First-principles data

Cs2PtS2 (space group #71) | PBEsol | V/N: 28 A^3/atom
C21H18O7 (space group #1) | r2SCAN+rVV10 | V/N: 9 A^3/atom; vs experiment: volume = 10.02 Å³/atom (293 K, diffraction)
ZrCu2Ga (space group Fm-3m) | SCAN+rVV10 | V/N: 14 A^3/atom
K2PbSnCl6 (space group #146) | r2SCAN+rVV10 | V/N: 31 A^3/atom